First-principles data

* CdZn3Se2Te2 in R3m: PBEsol lowest ω_opt(Γ) (< 0 if imaginary) 27.31 cm⁻¹
* trigonal SnLaSbO6 in P312, positive charge carriers (holes): HSE06+SOC S (300 K, doping 1e+18 cm⁻³) 769 μV K⁻¹, S (300 K, doping 1e+19 cm⁻³) 571 μV K⁻¹, S (300 K, doping 1e+20 cm⁻³) 374 μV K⁻¹, S (300 K, doping 1e+21 cm⁻³) 184 μV K⁻¹
* tetragonal CuIr2Rh9 in P4/mmm: r²SCAN real part of the dielectric function at 633 nm -35, imaginary dielectric function ε2(633 nm) 34
* FeNi3Ga2 in P-3m1: r²SCAN elastic stiffness constant C11 299 GPa, elastic stiffness constant C12 150 GPa, elastic stiffness constant C13 105 GPa, elastic stiffness constant C33 323 GPa, elastic stiffness constant C44 41.3 GPa, elastic stiffness constant C14 -53.8 GPa
* tetragonal PbO2 in I4/m, -3% axial strain in the [110] direction: HSE06 cell length c 3.360 angstrom, crystallographic density Dx 7.702 g/cc, mean nearest-neighbour distance 2.148 angstrom, minimum first-shell distance around Pb 2.136 angstrom, largest Pb–ligand distance in the first coordination shell 2.202 angstrom, average transverse strain 0.960 % [experimental value: unstrained PbO2 (P42/mnm): density = 9.4 g/cm³ (298 K)]
* rhombohedral NbFeNi2O6 in R3: r2SCAN+U B/G ratio 2.50, longitudinal sound velocity vL 7.16 km/s, transverse acoustic velocity 3.66 km/s, mean acoustic wave velocity 4.10 km/s, TD 558 K, glass limit of κ_lat 1.7 W/(m K)
* BeGeAsP in Cc, electrons: r2SCAN+SOC (remark: The undoped crystal's own electrons and holes change the coefficient by 10 μV/K or more up to 10¹⁸ per cm³ at 900 K, and the second set's often at heavier doping and lower temperature too. Those values hang on the gap, and on giving electrons and holes the same relaxation time. r2SCAN usually makes a gap too narrow. HSE06 gives these bands a gap of 1.33 eV) S (600 K, doping 1e+18 cm⁻³) -530 μV K⁻¹, S (600 K, doping 1e+19 cm⁻³) -335 μV K⁻¹, S (600 K, doping 1e+20 cm⁻³) -163 μV K⁻¹, S (600 K, doping 1e+21 cm⁻³) -71 μV K⁻¹
* amorphous Ti60Zr40 oxide: r2SCAN+rVV10 (remark: a learned potential made the glass) harmonic heat capacity at 100 K 0.203 J/(g K), harmonic heat capacity at 150 K 0.332 J/(g K), harmonic heat capacity at 200 K 0.434 J/(g K), harmonic heat capacity at 250 K 0.511 J/(g K), harmonic heat capacity at 300 K 0.567 J/(g K), harmonic heat capacity at 400 K 0.639 J/(g K)
* monoclinic Tb2PmNa3Te6 in C2/m: r2SCAN+rVV10 cell volume per atom 31.6 Å3/atom
* MgZn4Te5 in P3m1: r2SCAN+rVV10 slope of Eg versus pressure 78.7 meV/GPa, computed volume deformation potential of the band gap aV -3.82 eV, computed slope of the minimum direct gap vs. ln(V/V0) -3.82 eV, bulk modulus 48.5 GPa
* MgTi2O2(PO4)2 in Fdd2: r²SCAN electric field gradient Vzz at Mg -1.51 ×10²¹ V/m², Mg quadrupolar asymmetry parameter ηQ 0.51, Mg NQCC (absolute value) 7.26 MHz, maximum magnesium nuclear quadrupole resonance (NQR) frequency 2.08 MHz, electric field gradient Vzz at Ti -9.69 ×10²¹ V/m², Ti quadrupolar asymmetry parameter ηQ 0.39
* monoclinic Ir2SbAsSe2 in P21: SCAN (remark: doubtful: it includes the strain energy of another functional's geometry) mixing energy relative to IrSbSe and IrAsSe in the P213 structure 31.11 meV per atom
* orthorhombic Ta2TiP in Cmcm: r²SCAN 450 nm reflectance 50 %, 550 nm reflectance 52 %, 633 nm reflectance 54 %, 650 nm reflectance 54 %
* Ag2GeTeO6 in R3: r²SCAN electron Fröhlich coupling constant 1.30, Eb (electron polaron) 63 meV, m*_pol (electron) 0.35 m₀, Fröhlich polaron coupling constant for holes 3.67, hole polaron binding energy 186 meV
* trigonal Tb2O3 in P-3m1: r²SCAN cell volume per atom 13.7 Å3/atom [experimental value: Tb2O3 (C2/m): volume = 14.19 Å³/atom (diffraction)]
* hexagonal AlAgNb4C2 in P-6m2: PBEsol+DMFT largest persistent d-electron local moment in the paramagnet 0.084 μ_B, instantaneous d-shell moment (maximum over sites) 1.697 μ_B, quasiparticle mass renormalisation 1.079